Laboratory data

NpPd3 (AuCu3 type, Pm-3m, 4 atoms per cell) | experimental | volume of the conventional unit cell 69 Å³
CaSnO3 (Pm-3m, Z = 1, diffraction) | experimental | volume of the conventional unit cell 61 Å³
Al2CuO4 (Fd-3m, 56 atoms per cell, diffraction) | experimental | volume of the conventional unit cell 526 Å³
GdGa2 (P6/mmm, 3 atoms per cell, diffraction) | experimental | volume of the conventional unit cell 64 Å³
La2O3 (cubic, Mn2O3 type, Ia-3, Z = 16) | experimental | volume of the conventional unit cell 1490 Å³
Mo2C (orthorhombic beta phase, Pbcn, 12 atoms per cell, 300 K, Pbcn setting, powder XRD) | experimental | volume of the conventional unit cell 149 Å³
C3HON3 (P21/c, Z = 4, 100 K, diffraction) | experimental | volume of the conventional unit cell 336 Å³
SiC (27H, P3m1, Z = 27) | experimental | volume of the conventional unit cell 558 Å³
Cr23C6 (Fm-3m, Z = 4, diffraction) | experimental | volume of the conventional unit cell 1210 Å³
TmIO (P4/nmm, 6 atoms per cell) | experimental | volume of the conventional unit cell 138 Å³
LaRh3 (CeNi3 type, low-temperature form, P63/mmc, Z = 6, X-ray diffraction) | experimental | volume of the conventional unit cell 429 Å³
WSe2 (P63/mmc, Z = 2, X-ray diffraction) | experimental | volume of the conventional unit cell 120 Å³
Ag7Te4 (P6/mmm, 55 atoms per cell, diffraction) | experimental | volume of the conventional unit cell 1340 Å³
Rb3BaBiP4O14 (P21, Z = 2, 273 K, diffraction) | experimental | volume of the conventional unit cell 771 Å³
Ca4Al6O12(SO4) (ye'elimite cubic, I-43m, Z = 2) | experimental | volume of the conventional unit cell 780 Å³
Na2Bi5AuO11 (P4/mbm, Z = 2, diffraction) | experimental | volume of the conventional unit cell 574 Å³